Computed values

With HSE06 hybrid DFT, we obtain for B2 RuGa (Pm-3m) (+1.5% biaxial strain in the (001) plane) a V/N of 13.6 Å³ per atom. As measured, unstrained RuGa (Pm-3m) has a volume of 13.64 Å³/atom (diffraction).